Experiment gives MgPd (Pm-3m) a volume of 15.19 Å³/atom (diffraction). We ran PET-OMAD-S (machine-learned potential) on CsCl-type MgPd and found that its volume is 15.5 Å³ per atom. We ran r2SCAN with spin-orbit coupling on BaPdPb (space group P2_13, No. 198) and found that its mean spin splitting at the Fermi level in r2SCAN is 94 meV.